With r2SCAN+rVV10, we obtain for monoclinic Na₃PaU₂Te₆ (space group C2/m, #12) a magnitude of the Pa spin magnetic moment with spin-orbit coupling of 1.26 μB and a magnitude of the U spin magnetic moment with spin-orbit coupling of 2.62 μB. Calculations on tetragonal TiRhIrIn (space group I-4m2, #119) with DFT (r2SCAN) (remark: metallic, and in good metals electrons carry most of the heat) yield an electronic heat conductivity λe at 300 K by the Wiedemann–Franz–Lorenz law of 51 W/mK, a K/G of 2.30, a speed of longitudinal sound waves of 5.25 km/s, a transverse wave speed cT of 2.75 km/s, a Debye-averaged speed of sound of 3.08 km/s, a TD of 367 K and a minimum lattice thermal conductivity of 0.96 W/mK. Calculations on Er2CdGe2 (space group P4/mbm) with DFT (r2SCAN) yield a plasma frequency ωp of 3.01 eV, a root mean square (RMS) electron velocity on the Fermi surface of 5.28 ×10⁵ m/s, a ρλ of 30.2 ×10⁻¹⁶ Ω m², an ωp,min of 2.71 eV, a plasma frequency along the direction where it is highest of 3.54 eV and a product of resistivity and electron mean free path along the most favourable axis of 20.4 ×10⁻¹⁶ Ω m². Calculations on LaMnAuGe2 (space group I-4m2) with DFT (r2SCAN) yield a local magnetic moment on La of 0.04 μB, a local magnetic moment on Mn of 3.92 μB, a local magnetic moment on Au of 0.04 μB and a local magnetic moment on Ge of -0.05 μB. Calculations on tetragonal SrAu₈Al₄ (space group I4/mmm, #139) with DFT (r2SCAN) yield an average partial charge on strontium by Bader partitioning of 1.43 e, an average partial charge on gold by Bader partitioning of -1.06 e and an average partial charge on aluminum by Bader partitioning of 1.75 e. Calculations on Ga5PAs3Sb (space group R3m) (+2.25% uniaxial strain along [11-20]) with N12 yield a V/N of 23.4 Å³/atom. Calculations on RbK2PtO2 (space group Pnnm) with DFT (r2SCAN) yield a bulk modulus B0 of 26 GPa. Calculations on trigonal Ba₂MgF₆ (space group P-3m1, #164) with DFT (r2SCAN) yield an effective mass of holes in the a–b plane of 6.3 m_0 and an effective mass of holes in the c direction of 1.1 m_0. Calculations on a missing B atom (v_B) in rhombohedral ScIn(BO₃)₂ (space group R-3, #148) (in the growth regime where the defect forms most readily) with r2SCAN with HSE06 band edges yield a defect formation energy at the valence band maximum (q = -3) of 13.48 eV. Calculations on Ce7BBr12 (space group R-3) with r2SCAN+U yield a number of electrons in occupied 4p states per Br atom of 5.3 and a bromine 4p band centre (filled states only, valence band top at zero) of -4.94 eV. With r2SCAN+U, we obtain for tetragonal CuNiVO₄ (space group P4₁22, #91) (remark: the magnetic order is undecided) a maximum atomic magnetic moment μ_max of 1.68 μB and a lowest energy among non-FM spin configurations, referenced to FM of 1 meV per magnetic atom. Calculations on rhombohedral Ni₂Si₃P₃ (02-21) (space group R-3, #148) (non-spin-polarized) with DFT (r2SCAN) yield a vacuum work function of 4.74 eV. Calculations on tetragonal MnZn₆Al (space group P4/mmm, #123) with DFT (r2SCAN) yield a ΔEf of -0.01 eV per atom. With r2SCAN+rVV10, we obtain for rhombohedral ordered Sr₀.₅Ca₀.₅Te (space group R-3m, #166) a stiffness matrix element C11 of 70.2 GPa, a stiffness matrix element C12 of 19.9 GPa, a stiffness matrix element C13 of 26.9 GPa, a stiffness matrix element C33 of 63.9 GPa, a stiffness matrix element C44 of 32.7 GPa and a stiffness matrix element C14 of 10.0 GPa. With DFT (r2SCAN), we obtain for hexagonal CrFeAs (space group P-62m, #189) a ρλ figure of merit along the worst transport axis of 30.2 ×10⁻¹⁶ Ω m² and a current spin polarisation P of -31 %. With r2SCAN+rVV10, we obtain for tetragonal GaGe₂Bi (space group I-42d, #122) a plasma frequency ωp of 1.52 eV, a root mean square (RMS) electron velocity on the Fermi surface of 5.64 ×10⁵ m/s, a ρλ of 127 ×10⁻¹⁶ Ω m², an ωp,min of 1.49 eV, a plasma frequency along the direction where it is highest of 1.53 eV and a product of resistivity and electron mean free path along the most favourable axis of 125 ×10⁻¹⁶ Ω m². Calculations on As vacancy in Be2Si2As3P (space group C2) (site 4c at 0.25 0.26 0.77) with hybrid DFT (HSE06) yield a (0/+1) donor level above the valence band of 0.78 eV, a (0/+1) donor level below the conduction band of 0.82 eV, a (-1/0) acceptor level above the valence band of 1.33 eV and a (-1/0) acceptor level below the conduction band of 0.27 eV. With hybrid DFT (HSE06), we obtain for monoclinic Ca₃Hf₂ZrP₆ (space group C2/m, #12) a computed E_gap of 0.00 eV. Calculations on rhombohedral cesium hexafluorobromate (CsBrF₆) (space group R-3m, #166) (under biaxial strain of +2.25% in the (11-20) plane) with DFT-LDA (remark: without LO-TO splitting) yield an ω_max(Γ) of 551 cm-1. Experiment gives unstrained CsBrF6 (R-3) a highest zone-centre phonon of 562 cm⁻¹ (powder, Raman). With r2SCAN with HSE06 band edges, we obtain for a N-on-Ga antisite defect (N_Ga) in monoclinic ordered Ga₀.₇₅Al₀.₂₅N (space group Pm, #6) (site 1b, x/a = 0.0, y/b = 0.5, z/c = 0.5) (remark: further charges may be stable) a zero-phonon line for hole capture in charge state 0 of 2.01 eV, a reorganisation energy λ for hole capture by a centre of charge 0 of 0.77 eV, an average phonon energy ⟨ħω⟩ for hole trapping at a defect of charge 0 of 51 meV, a Huang–Rhys factor (lower bound) for hole capture in the 0 charge state of 15.1, a classical barrier ΔEb for non-radiative hole capture in the 0 charge state of 0.50 eV and an emission maximum assuming radiative hole capture by a center of charge 0 of 1.24 eV. With SCAN+rVV10, we obtain for Fe3Ge (space group Pm-3m) (spins parallel) a V/N of 12.0 Å³/atom. Experimentally, Fe3Ge (P63/mmc) has a volume of 12.21 Å³/atom (diffraction). With DFT (r2SCAN), we obtain for hexagonal UMo₁₃P₉ (space group P-6m2, #187) an imaginary part of the dielectric function at 633 nm of 23. With DFT (r2SCAN), we obtain for orthorhombic Hf₃SnC (space group Cmcm, #63) a number of electrons in occupied 2p states per C atom of 3.3 and an EF-referenced center of mass of the occupied C 2p partial DOS of -3.67 eV. Calculations on tetragonal Ba₂HfO₄ (space group I4/mmm, #139) with hybrid DFT (HSE06) yield a V/N of 16.7 Å³/atom.